Within hybrid DFT (HSE06), CdZn4S2Se3 in R3m (+2.4% (0001) biaxial strain) is found to have an average volume per atom of 23.6 Å^3/atom.
Within r2SCAN with HSE06 band edges, the selenium vacancy in AgCuGa2Se4 in I-4 is found to have an unpaired electron number in the q = +2 state of 0.00, an unpaired electron number in the q = 0 state of 0.00 and an unpaired electron number in the q = -1 state of 1.
Interstitial Ar in 4H-SiC in P63mc was studied in r2SCAN with HSE06 band edges, where its (2+/1+) thermodynamic transition level above the valence band edge equals 1.43 eV, its (2+/1+) thermodynamic transition level below the conduction band edge equals 1.72 eV, its (1+/0) thermodynamic transition level above the valence band edge equals 1.88 eV and its (1+/0) thermodynamic transition level below the conduction band edge equals 1.26 eV.
LaBi (100)/KLaTe2 (10-14) was studied in r2SCAN+rVV10, where its shortest distance across the interface equals 3.26 angstrom and its interface dipole potential equals 0.38 eV.
Within r2SCAN+U and HSE06, Sr3ZrV2O9 in C2 (remark: signs depend on the cell's orientation) is found to have a piezoelectric matrix element e34 (stress-charge form) of -1.28 C m⁻² and a piezoelectric matrix element e36 (stress-charge form) of -0.76 C m⁻².
thortveitite-type In2Ge2O7 in C2/m (+1.2% shear strain between [100] and [010]) was studied in DD-RSH-CAM, where its calculated electronic band gap equals 5.64 eV. Measurements on unstrained In2Ge2O7 (C2/m) find a band gap of 4.43 eV.
Ca3Pd in Pnma was studied in DFT (r2SCAN), where its ħω_ph at 50% of cumulative ρ(77 K) equals 6.6 meV.
Ag5BiS4 in Immm was studied in DFT (r2SCAN), where its convex hull distance ΔE_hull equals 71 meV/atom, its cohesive energy per atom equals 2.98 eV/atom, its crystallographic density Dx equals 6.74 g/cm^3 and its E_form (SOC) equals -0.100 eV/atom.
Within PET-OMat-S (machine-learned potential), Hg2Cd3S5 in R3m is found to have a lowest optical-branch frequency at the BZ center (negative for an imaginary mode) of 21.73 cm⁻¹.
Within DFT (r2SCAN), Ce3PuO8 in Cmmm is found to have a magnetic moment per atom of 0.33 Bohr magnetons per atom.
NiAl2Br8 in C2/c was studied in r2SCAN+U+rVV10, where its magnetic moment per atom equals 0.00 Bohr magnetons per atom.
La2InGe in Amm2 was studied in hybrid DFT (HSE06), where its calculated electronic band gap equals 0.00 eV.
Y6CoTe5 in C2/m was studied in r2SCAN+rVV10, where its average volume per atom equals 28.6 Å^3/atom.
Ni2Be2P in P3m1 was studied in DFT (r2SCAN), where its 300 K resistivity of 8-nm-wide square nanowires calculated with the r²SCAN functional equals 20.0 micro-ohm cm.
MnWN2 in Pbcm was studied in DFT (r2SCAN), where its convex hull distance ΔE_hull equals 0.0 meV/atom, its cohesive energy per atom equals 5.82 eV/atom, its crystallographic density Dx equals 10.91 g/cm^3 and its E_form (SOC) equals -0.610 eV/atom.
TiSbS2 in C2/c was studied in DFT (r2SCAN), where its ΔHf equals -1.03 eV/atom.
Within DFT (r2SCAN), Y4Ge3S12 in R3c is found to have a basal-plane hole effective mass of 1.6 mₑ and a mh* (∥ c) of 2.4 mₑ.
Within DFT-PBEsol, TaW3N4 in Cmm2 is found to have a ΔHf of -0.55 eV/atom.
Within DFT (r2SCAN), Sr2PdHfO6 in P21/c is found to have a maximum polar LO phonon wavenumber of 736 cm⁻¹.
Within r2SCAN+U, MgFeCrO4 in Imma is found to have a bulk elastic modulus of 180 GPa.
CaCd2P2 in P-3m1 (+2% (0001) biaxial strain) was studied in GW (G₀W₀@PBE), where its calculated electronic band gap equals 1.23 eV. When unstrained CaCd2P2 (P-3m1) is measured, the band gap is 1.58 eV (powder, photoluminescence).
potassium astatide in Fm-3m was studied in r2SCAN + SOC, where its split-off energy Δso equals 3.07 eV, its valence-band spin splitting equals 0.00 meV, its linear spin-splitting coefficient for holes equals 0.00 eV Å, its conduction-band spin splitting equals 0.00 meV and its conduction-band spin-splitting constant α equals 0.00 eV Å.
Cu2O (110)/As2S3 (010) was studied in r2SCAN+rVV10, where its interface separation energy equals 1.12 J m-2 and its shortest distance across the interface equals 2.15 angstrom.
Within r2SCAN+rVV10, F-43m GaAs(100) on Pm-3m PbTiO3(100), fit 2 is found to have an interface separation energy of 1.22 J m-2, a shortest distance across the interface of 1.88 angstrom and an interface dipole potential of 0.430 eV.
Within HISS, the neutral tellurium vacancy in Pb7Se5Te2 in C2/m (supercell size: 42 atoms) is found to have a calculated largest energy gap near the Fermi level of 0.547 eV and a calculated energy separation between the highest filled and lowest empty states of 0.206 eV.
non-crystalline La2O3–TiO2–ZrO2 (23.5 mol% La2O3, 40.7 mol% TiO2, 35.8 mol% ZrO2) was studied in r2SCAN+rVV10 (remark: a learned potential made the glass), where its mean Born effective charge of lanthanum equals 4.30 e, its mean Born effective charge of oxygen equals -2.55 e, its mean Born effective charge of titanium equals 4.57 e and its mean Born effective charge of zirconium equals 5.10 e.
ScZrZnAl in P4mm was studied in DFT (r2SCAN), where its absorptive part of the interband relative permittivity at 3 eV equals 15 and its absorptive part of the interband relative permittivity at 5 eV equals 5.5.
ordered NiGa0.8Al0.2 in P4/mmm was studied in DFT (r2SCAN), where its principal EFG component Vzz at the Al site equals 0.44 ×10²¹ V/m², its EFG asymmetry parameter η at the Al site equals 0.00, its Al quadrupolar coupling constant CQ (absolute value) equals 1.55 MHz and its frequency of the uppermost Al NQR line equals 0.464 MHz.
LaPt2Al2 in P4/mmm was studied in MACE-MPA-0 (machine-learned potential), where its lowest optical-branch frequency at the BZ center (negative for an imaginary mode) equals 81.23 cm⁻¹.
ZrMnP in Pnma was studied in DFT (r2SCAN), where its average Bader volume of Zr equals 13.5 Å³, its average Bader volume of Mn equals 12.3 Å³ and its average Bader volume of P equals 18.6 Å³.
Within DFT (r2SCAN), CSi3 in R3m is found to have a density of states within about 0.2 eV of the Fermi energy of 0.133 states/eV per atom.
Within r2SCAN+U, NiRhBO5 in P-1 is found to have a C45 of 5.2 GPa, a C46 of 18.2 GPa and a C56 of 8.7 GPa.